formula & method & unit cell volume [Å³] \\
\hline
C6H5ON3 (P21/c, 60 atoms per cell, 100 K, diffraction) & experiment & 593.3 \\
UB2C (β, rhombohedral, R-3m, hexagonal axes, 36 atoms per cell, powder x-ray diffraction) & experiment & 399.1 \\